KCu5V3O13 in P-1 was studied in DFT (r2SCAN), where its shortest V–O bond length equals 1.66 Å, its shortest Cu–O bond length equals 1.87 Å and its shortest K–O bond length equals 2.75 Å.
CrB-type YSi (001) (22.8 Å slab) was studied in r2SCAN+D3(BJ)-ATM, where its vacuum work function equals 3.11 eV.
Rb₂SeO₄ in Pnma was studied in DFT (r2SCAN), where its static dielectric constant equals 6.7.
Within DFT (r2SCAN), a carbon atom occupying a nitrogen lattice site paired with a hafnium atom occupying an aluminum lattice site in wurtzite AlN in P6₃mc is found to have an E(3+/1+) - E_VBM of -0.64 eV, an E(1+/0) - E_VBM of 0.57 eV and an E(0/1−) - E_VBM of 4.98 eV.
Within r2SCAN shifted to the HSE06 gap, KNOF2 in Pnma is found to have a refractive index in the long-wavelength limit of 1.58, an electronic part of the relative permittivity (ε_el) of 2.51, a n at 589 nm of 1.62, an optical anisotropy Δn in the long-wavelength limit of 0.123, an optical birefringence at 589 nm of 0.139 and an Abbe number of 22.
Within rVV10, InSnCrF6 in P3 is found to have a wavenumber of the lowest-lying optical phonon at the Brillouin zone centre (negative if imaginary) of 54.72 cm-1.
Within hybrid DFT (HSE06), YRu₃B₂ in P6/mmm (constrained to the URu₃B₂ lattice) is found to have a calculated band-gap energy of 0.00 eV. As measured, unstrained YRu3B2 (P6/mmm) has a band gap of 0 eV (a metal, no gap).
GeSi₂ in I4₁/amd (+1% strain applied along the [100] axis) was studied in DFT (r2SCAN), where its wavenumber of the lowest-lying optical phonon at the Brillouin zone centre (negative if imaginary) equals 104.6 cm-1, its orientation-averaged phonon thermal conductivity at room temperature equals 68.30 W m-1 K-1, its κ_ph(300 K) perpendicular to the c axis equals 78.29 W m-1 K-1 and its direction-averaged lattice contribution to the thermal conductivity at room temperature with every element isotopically pure equals 80.50 W m-1 K-1.
Within hybrid DFT (HSE06), Ba₂ScBi₂ in Ibam is found to have a size of the largest magnetic moment inside any scandium atomic sphere of 0.53 μ_B.
Within DFT (r2SCAN), Co₃In₂Ge₂ in C2/m is found to have a Co 3d electron count per atom (filled states) of 8.0, an E_F-referenced center of mass of the occupied Co 3d partial DOS of -1.81 eV, an In 5s electron count per atom (filled states) of 1.2, an E_F-referenced center of mass of the occupied In 5s partial DOS of -5.91 eV, an In 5p electron count per atom (filled states) of 2.1 and an E_F-referenced center of mass of the occupied In 5p partial DOS of -3.66 eV.
Within DFT (r2SCAN), Ca₃Rh₂Sn₇ in Cmmm is found to have a rhodium electric field gradient (V_zz) of -2.43 ×10²¹ V/m² and a Rh-site field-gradient asymmetry parameter of 0.44.
Ca2PdH4 in I4/mmm was studied in DFT (PBEsol), where its conduction-band effective mass equals 0.20 mₑ.
amorphous HfYSiON (21.9 at.% Hf, 12.4 at.% Y, 3.4 at.% Si, 48.6 at.% O and 13.7 at.% N) was studied in r2SCAN+rVV10 (remark: a learned potential made the glass), where its Cahill-Pohl lower limit to the thermal conductivity at room temperature equals 0.91 W m-1 K-1, its high-temperature k_min from the Cahill model equals 1.0 W m-1 K-1, its longitudinal sound velocity v_l equals 4.95 km/s and its shear wave speed equals 2.56 km/s.
Mg₂TeS₄ in Fdd2 was studied in DFT (r2SCAN), where its stiffness coefficient c11 equals 73.2 GPa, its stiffness coefficient c12 equals 13.0 GPa, its stiffness coefficient c13 equals 44.2 GPa, its stiffness coefficient c22 equals 75.3 GPa, its stiffness coefficient c23 equals 50.2 GPa and its stiffness coefficient c33 equals 93.3 GPa.
Within r2SCAN+rVV10, Li substituting for Cu (next to 2 Ag and 10 Cu) in NiAg2Cu5 in Pmmm (1 in 20) is found to have a density of states N(E) averaged over approximately E_F ± 0.4 eV of 0.417 states/eV per atom.
CsLu₂Br₇ in Cmmm was studied in DFT (PBEsol), where its E_f equals -1.95 eV per atom.
La₂CdNiO₆ in P2₁/c was studied in DFT (r2SCAN), where its net spin moment equals 0.00 Bohr magnetons per atom.
Within r2SCAN+rVV10, NaPbLaTe₃ in Imm2 is found to have an E_f of -1.25 eV per atom.
Within r2SCAN with the coupling to phonons, Sc₆SiSe₅ in C2/m is found to have a r2SCAN electronic specific heat coefficient γ, including any spin-orbit correction of 18.89 mJ/(mol K²).
Within r2SCAN+SOC, electrons in RbBe2F5 in C2 is found to have a S (300 K, doping 1e+18 cm⁻³) of -425 uV/K, a S (300 K, doping 1e+19 cm⁻³) of -232 uV/K and a S (300 K, doping 1e+20 cm⁻³) of -79 uV/K.
Ca₂ZrRh₃ in Cmmm was studied in DFT (r2SCAN), where its stiffness coefficient c44 equals 38.5 GPa, its stiffness coefficient c55 equals 38.5 GPa and its stiffness coefficient c66 equals 42.1 GPa.
Ag₃Po₂Cl₂ in C2/m was studied in r2SCAN+rVV10, where its free-carrier plasma energy without interband screening equals 2.85 eV, its lowest of the three principal unscreened plasma energies equals 1.72 eV, its lowest plasmon frequency equals 12.46 eV, its solar energy absorption of an opaque layer equals 63 % and its width of the hyperbolic region equals 0.45 eV.
Within DFT (PBEsol), Pt₄NiGa in Cmmm (ferromagnetic (110) sheets with alternating magnetization) is found to have an average volume per atom of 14.0 Å^3/atom.
Within PBEsol+DMFT at 600 K with a fixed double counting, RbNiAs in C2/m is found to have a share of the density of states projected onto magnetic ions at the poorer gap edge in dynamical mean-field theory (0 if there is no gap or a wide band sets it) of 0.00 %.
Pd in Fm-3m (+3.6% strain applied along the [110] axis) was studied in DFT (r2SCAN), where its density of states N(E) averaged over approximately E_F ± 0.2 eV equals 2.062 states/eV per atom, its mean Fermi speed equals 3.031 10⁵ m/s, its isotropically averaged Drude plasma energy equals 7.414 eV, its ⟨ρλ⟩ (orientational average) equals 4.331 10⁻¹⁶ Ω m², its E(ε) − E(0) equals 5.408 meV atom⁻¹ and its applied uniaxial stress (σ > 0 for tension) equals 2.678 GPa. When unstrained Pd (Fm-3m) is measured, the plasma energy is 5.46 eV (Drude fit by eye to infrared optical constants).
Within r2SCAN+rVV10, MnZrSe₃ in P2₁/m (T = 600 K) is found to have a wavenumber below which vibrational modes carry 50% of the heat current of 41 cm-1 and a wavenumber below which vibrational modes carry 90% of the heat current of 131 cm-1.
Within DFT (r2SCAN), Ni in I4/mmm is found to have an avg. Bader charge (Ni) of 0.00 e.
MgBe₂Se₃ in Cc (T = 600 K) was studied in DFT (r2SCAN), where its median mean free path of heat-carrying phonons equals 61 nm, its median v_g (heat carriers) equals 2.7 km/s and its median relaxation time τ of the heat carriers equals 20 ps.
Ba₃SrZr₄O₁₂ in Cmcm was studied in DFT (r2SCAN), where its E_f equals -3.59 eV per atom.
AgSbSBr₂ in Cmcm was studied in r2SCAN+rVV10, where its m_e* along a equals 0.17 mₑ, its electron effective mass along c equals 0.32 mₑ and its m_e* along b equals 4.2 mₑ.
Within r2SCAN+rVV10, CsLiAc₂S₄ in Cmcm is found to have an E_hull of 9 meV atom⁻¹, a cohesive energy of 4.97 eV per atom, a theoretical density of 4.99 g/cm³ and a ΔE_f with SOC of -2.170 eV per atom.
Within DFT (r2SCAN), Ca2InVO6 in P21/c (remark: without LO-TO splitting) is found to have a maximum zone-center phonon frequency (no LO-TO splitting) of 761 cm-1.